First-principles data

When CsBiSe2 (space group No. 166) is calculated with HSE06, the theoretical smallest direct gap is 2.07 eV.

We ran r2SCAN+rVV10 on LiAc3Bi5 (space group No. 193) and found that its volume per atom is 32 A^3/atom.

We ran r2SCAN on LuYH4 (space group P4/mmm) and found that its magnetization M is 0.0 μB/atom.

We ran PBEsol on CsCl-type LiMg and found that its bulk modulus B0 is 27 GPa.

When rhombohedral Al4C3 (space group No. 166) (P = 10 GPa) is calculated with PET-OMAD-S (machine-learned potential), the modulus of rigidity (Hill average) is 111.8 GPa, the VRH Young's modulus is 282.5 GPa, the C11 is 358.1 GPa, the C12 is 173.7 GPa, the C13 is 77.66 GPa and the C33 is 418.3 GPa.

When defect chalcopyrite ZnGa2Se4 (space group No. 82) is calculated with HSE06, the theoretical energy band gap is 2.4 eV. In experiments on ZnGa2Se4 (I-4), the band gap is 2.2 eV (defect chalcopyrite, 298 K, approximate).

We ran PBEsol on the (11-20) surface of InGa4P5 (space group R3m) (3.9 Å film) and found that its E_vac − E_CBM is 3.8 eV.

When ScAgO2 (space group No. 194) is calculated with PET-OMAD-S (machine-learned potential), the C44 is 2.37 GPa and the Hill-averaged Poisson ratio is 0.407.

When Co4CuAg3 (space group No. 187) is calculated with EAM (force field), the volume per atom is 14 A^3/atom.

When CsPbF3 (space group R3c) is calculated with r2SCAN, the calculated density is 5.98 g cm⁻³, the energy relative to competing phases is -15 meV atom⁻¹ and the crystal binding energy relative to isolated atoms is 3.93 eV/atom. Experiment gives CsPbF3 (Pm-3m) a density of 6 g/cm³.

When orthorhombic CaTiO3 is calculated with Boltzmann equation in r2SCAN, the BTE-calculated mean phonon thermal conductivity κph at 300 K using the r²SCAN functional is 3.12 W/mK and the r2SCAN κph at 300 K for a crystallite size of 20 nm is 2.8 W/mK. Experimentally, CaTiO3 (Pnma) has a thermal conductivity of 4.06 W/(m K) (polycrystal, 95.2% dense, 320 K, less the electrons' part, laser flash).

We ran r2SCAN+rVV10 on Cs2PbZnF6 (space group Fm-3m) and found that its volume per atom is 18 A^3/atom.

We ran r2SCAN on SiO2 (space group No. 46) and found that its magnetization M is 0.0 μB/atom.

When Mg4SSeTe2 (space group Aem2) is calculated with PBEsol, the average electron effective mass is 0.19 m₀.

When the (110) surface of NbRu2Al (space group Fm-3m) (4.3 Å film) is calculated with optB88-vdW (remark: doubtful: it includes the strain energy of another functional's geometry), the surface formation energy is 2.5 J/m^2.

When LiPtAl2 (space group Fm-3m) is calculated with r2SCAN, the calculated density is 7.69 g cm⁻³, the crystal binding energy relative to isolated atoms is 4.50 eV/atom and the Fermi-level density of states is 0.23 per eV per atom.